1. Sc2In2As3F3 [C2], on the lattice of Sc2In2P3F3: DFT-HSE06 calculated band gap 0.6 eV
2. CaO2 [Cmcm, No. 63]: DFT-r2SCAN calculated band gap 2.8 eV
3. ordered Sr0.375Ca0.625 [Cmmm, No. 65]: DFT-r2SCAN calculated band gap 0.0 eV
4. C6H7N3O3 [P21/c, No. 14]: RS-DDH calculated band gap 5.8 eV
5. Br3Se [Cm, No. 8], 2 GPa: HSE06+D3 calculated band gap 2.3 eV
6. N [P-1, No. 2]: vdW-DF-cx calculated band gap 6.8 eV; vs experimental value: N2 (Pa-3): optical gap 8.5 eV (film, 6 K, VUV absorption)
7. Ir5Rh4 [I4/mmm, No. 139], (0 0 1) facet, film 7.6 angstroms in thickness: DFT-PBEsol calculated band gap 0.0 eV
8. Mn3Fe [Amm2]: DFT-r2SCAN calculated band gap 0.0 eV
9. In3Sn [Immm, No. 71]: DFT-r2SCAN calculated band gap 0.0 eV; vs experimental value: In3Sn (I4/mmm): band gap 0 eV (a metal, no gap)
10. CeGdNi2As2 [P-3m1]: DFT-r2SCAN calculated band gap 0.0 eV
11. C8H6N2O2 [P-1, No. 2]: DFT-HSE06 calculated band gap 2.8 eV
12. Li2MnS6V2 [C2/m, No. 12]: DFT-HSE06 calculated band gap 0.1 eV